* BaSi2O5 in Cmce: HSE volume 11 Å³/atom; vs experiment: BaSi2O5 (Pnma): volume 15.05 Å³/atom (diffraction)
* Sc3N2 in P-3m1, +1.5% biaxial strain in the (0001) plane: PET-OMat-S (machine-learned potential) (remark: without LO-TO splitting) top optical phonon 513 cm-1
* monoclinic MgPSe2S in C2/m, evaluated at temperature T = 600 K: r2SCAN+rVV10 cubic forces at classical thermal displacements percent of harmonic 23, four phonon percent of heat carrying phonons scattering 12, tunnelling percent of conductivity 6
* cubic Li3N in Pm-3m, uniaxial strain ε = +1.5% along [001]: GGA-PBEsol lowest optical phonon at the zone centre (negative if imaginary) 253.4 cm⁻¹, mean lattice thermal conductivity at 300 K 18.32 W/(m K), lattice thermal conductivity across the c axis at 300 K 18.54 W/(m K), lattice thermal conductivity along the c axis at 300 K 17.90 W/(m K), mean lattice thermal conductivity at 300 K with a single isotope of each element 19.18 W/(m K)
* orthorhombic MgSeO4 in Cmce: r²SCAN electron density of states mass 0.46 m_e, effective density of conduction states at 300 K 8e+18 per cm³, distance to the next conduction band 1.66 eV, hole mass 3.9 m_e, hole density of states mass 6.5 m_e, effective density of valence states at 300 K 4.2e+20 per cm³
* rhombohedral Ti3Nb3Sb2 in R32: r²SCAN quadrupole coupling size (Nb) 41.6 MHz, highest NQR line (Nb) 6.91 MHz, field gradient Vzz (Sb) 0.49 ×10²¹ V/m², field gradient's asymmetry (Sb) 0.00, quadrupole coupling size (Sb) 6.49 MHz, highest NQR line (Sb) 1.95 MHz
* monoclinic RbV5S8 in Cm: r²SCAN (remark: may be too low, without LO-TO splitting) highest phonon frequency 410 cm-1
* tetragonal ordered Rb0.5K0.5AuC2 in P-4m2: TPSS calculated band gap 2.3 eV
* orthorhombic K2ZnTe2 in Ibam: r2SCAN+rVV10 mean electron mass 0.85 m_e
* (100) monoclinic Ti2WCu4Al surface in P2_1/m, film thickness 11.6 Å: r2SCAN+SOC density of states within about 0.2 eV of the Fermi level 0.825 states/eV per atom
* hexagonal Nb4AlC2P in P-6m2: r²SCAN volume 14 Å³/atom
* cubic Ba3GeO5 in P-43m: mBEEF mean electron mass 0.45 m_e